crystal; space group; case; functional; volume [Å³ per atom]; experiment
ZrSiC₂; P3m1; at 10 gigapascals; PET-OMat-S+D3(BJ) (machine-learned potential); 12.5; -
SrCaMg₄Pt₂; Pm; -; DFT (PBEsol); 23.2; -
Hf₂NiPdCu₂Ga₂; P-4m2; -; r2SCAN meta-GGA; 14.7; -
Sn₂GeRuS₄; P1; -; HSEsol; 20.8; -
Pt2NiPdTe8; P-1; -; rVV10; 25.9; -
Rb3CO3F; P63/m; -; HSE06 hybrid DFT; 19.4; Rb3CO3F (R-3c): volume = 18.92 Å³/atom (diffraction)
Ge₂S₅; P-42₁c; NSP calculation; r2SCAN+rVV10; 25.2; -
Sr₂Nb₂O₇ (strontium pyroniobate); Cmc2₁; (001) biaxial strain, ε = -1.5%; r2SCAN meta-GGA; 13.7; unstrained Sr2Nb2O7 (Cmc21): volume = 13.58 Å³/atom (diffraction)
Li₃TbTe₃; R-3; -; r2SCAN meta-GGA; 27.9; -
CoAg₂Cu₂; I4/mmm; (001) biaxial strain, ε = +2%; EAM (force field); 14.3; -
wurtzite zinc telluride; P6₃mc; -; DFT-LDA; 26.7; volume = 27.59 Å³/atom (diffraction)
Mo2AsP; Pmc21; -; HSE06 hybrid DFT; 15.0; -